Computed values

Calculations on BaCaCdBr6 in P-31c with r2SCAN+rVV10 shifted to the HSE06 gap yield a refractive index at 589 nm (across c) of 1.85 and a refractive index at 589 nm (along c) of 1.84.
With r2SCAN+rVV10, we obtain for Ba2AsI in R-3m a hole mass (in the ab plane) of 3.1 m_e and a hole mass (along c) of 8.1 m_e.
Calculations on BaAuZn in P-6m2 with r²SCAN yield a nearest neighbours (Au–Zn) of 2.67 Å and a nearest neighbours (Ba–Au) of 3.50 Å.
With r²SCAN, we obtain for Mg6Rh in Cmcm a volume of 20.3 Å³/atom.
With r2SCAN+U, we obtain for NiNbO4 in C2/m a plasma frequency of 1.06 eV, a rms Fermi velocity of 1.58 ×10⁵ m/s, a resistivity times mean free path of 73.5 ×10⁻¹⁶ Ω m², a lowest plasma frequency of 0.53 eV, a highest plasma frequency of 1.31 eV and a resistivity times mean free path along best axis of 52.5 ×10⁻¹⁶ Ω m².
Calculations on InSbS in C2/m with r2SCAN+rVV10 yield an electron mass (at 5° from the normal to the ab plane) of 0.18 m_e, an electron mass (along b) of 0.20 m_e and an electron mass (at 5° from a) of 0.29 m_e.
With r2SCAN+rVV10, we obtain for cadmium hydroxychloride in P63mc a formation energy of -1.33 eV/atom. When it is measured, the formation enthalpy is -498 kJ/mol, or -1.29 eV/atom (powder, 298 K, observed value from the National Bureau of Standards thermochemical tables).
Calculations on Ta2Te3 in C2/m with r2SCAN+rVV10 yield an exfoliation energy of 21.5 meV/Å², an exfoliation energy of 78 meV/atom, a layer states at Fermi level of 0.42 per eV per atom, a layer work function of 4.79 eV and a layer thickness between outermost nuclei of 4.89 Å.
Calculations on ZrPt in Cmcm with r²SCAN yield a magnetic moment of 0.00 μB/atom.
With HSE06, we obtain for Ti2VNi in P4/mmm a volume of 14.0 Å³/atom.
With r²SCAN, we obtain for Zr3CuPtNiAl3 in P-6 a formation energy of -0.78 eV/atom.
With r²SCAN, we obtain for La2Rh3IrSi4 in P-4m2 a resistivity times mean free path along worst axis of 22.7 ×10⁻¹⁶ Ω m².
Calculations on LaNiZn in P-62m with r²SCAN yield a highest phonon energy of 25 meV.
Calculations on chalcopyrite MgSnSb2 with HSE06 yield a calculated band gap of 0.98 eV.
With HSE06, we obtain for the CuInTe2(110) [I-42d]/InGaSb2(112) [P-4m2] [zincblende (110)] interface, coincidence cell 2 (remark: not checked against measurements) a valence offset (film less substrate) of -0.38 eV and a conduction offset (film less substrate) of 0.34 eV.
Calculations on MnIn5I7 in Cm with r2SCAN+U+rVV10 yield a volume of 42.0 Å³/atom.
With r2SCAN+rVV10 shifted to the HSE06 gap, we obtain for Ca4GeI4 in C2/m a refractive index at long wavelengths of 2.43, an electronic permittivity of 5.88, a refractive index at 589 nm of 2.91, a birefringence at long wavelengths of 0.084, a birefringence at 589 nm of 0.074 and an onset of direct absorption at 1 per μm of 1.24 eV.
With r2SCAN+rVV10, we obtain for C22H18O8Zn in C2 an electrons per atom (filled shells, Zn 3d) of 10, a band centre from the valence band top (filled shells, Zn 3d) of -5.31 eV, an electrons per atom (filled shells, H 1s) of 0.6, a band centre from the valence band top (filled shells, H 1s) of -6.65 eV, an electrons per atom (filled shells, C 2p) of 2.7 and a band centre from the valence band top (filled shells, C 2p) of -5.20 eV.
Calculations on Ga7Ti8VF48 in P-1 with r2SCAN+U yield a shear modulus of 32 GPa and a Young's modulus of 70 GPa.
Calculations on Sc2SbS in Pnma with r²SCAN yield a quadrupole coupling size (S) of 1.77 MHz and a highest NQR line (S) of 0.994 MHz.
Calculations on C12H12Eu2O16 in P-1 with r2SCAN+rVV10 yield an elastic constant (C44) of 24.6 GPa, an elastic constant (C55) of 22.9 GPa, an elastic constant (C66) of 18.3 GPa, an elastic constant (C14) of 12.6 GPa, an elastic constant (C15) of 4.9 GPa and an elastic constant (C16) of 7.7 GPa.
Calculations on the ZnGeAs2(101) [I-42d]/ZnGeP2(101) [I-42d] interface, coincidence cell 2 with HSE06 (remark: not checked against measurements) yield a valence offset (film less substrate) of 0.50 eV and a conduction offset (film less substrate) of -0.32 eV.
With r2SCAN + SOC, we obtain for Ga2TeSe2 in I41md a undoped conductivity over relaxation time (a, 900 K) of 6.3e-05 ×10¹⁸ per Ω m s and a undoped conductivity over relaxation time (c, 900 K) of 6.3e-05 ×10¹⁸ per Ω m s.
Calculations on Ni2PtSi2 in P4/mbm with r²SCAN yield a shear modulus of 61.7 GPa, a Young's modulus of 169 GPa, a Poisson ratio of 0.37, a density of 10.1 g/cm³, a hydrostatic bulk modulus of 205 GPa and a universal anisotropy index of 0.70.
Calculations on two-layer NiC2N2S2 with r2SCAN+rVV10 (remark: this method failed a lab check: normal stiffness) yield a normal stiffness of 48.6 GPa/nm.
Calculations on Rb2Mn2C12O12·2H2O in P21/c with r2SCAN+rVV10 yield an energy above hull of 123 meV/atom, a cohesive energy of 5.56 eV/atom and a density of 2.88 g/cm³.
Calculations on Ta2PdS5 in C2/m with r²SCAN yield a states at the Fermi level of 0.31 per eV per atom.
With r²SCAN, we obtain for UIr2Si2 in I4/mmm an absorption of a small sphere in water (400 to 700 nm) of 13 μm²/μm³ and an absorption of a small sphere in water (700 to 1350 nm) of 4.0 μm²/μm³.
With r²SCAN, we obtain for AuAsO4 in C2/c (at 600 K) a cubic forces at classical thermal displacements percent of harmonic of 21, a four phonon percent of heat carrying phonons scattering of 37 and a tunnelling percent of conductivity of 11.
With HSE06, we obtain for KP4N7 in Pnma a calculated band gap of 5.37 eV.
Calculations on non-crystalline Si0.59Y0.41O1.11N0.45 with a learned potential yield a density of 3.837 g/cm³, a number density of 76.861 atoms/nm³ and a mean coordination of the cations of 5.075.
With the study of a defect in HSE06 (with r2SCAN's lattice and size correction), we obtain for vanadium on the strontium site in scheelite-type strontium tungstate a defect's donor level by HSE06, below the conduction-band bottom of 3.02 eV, a defect's acceptor level by HSE06, above the valence-band top of 5.66 eV and a defect's deepest level by HSE06, from the nearer band edge of 3.02 eV.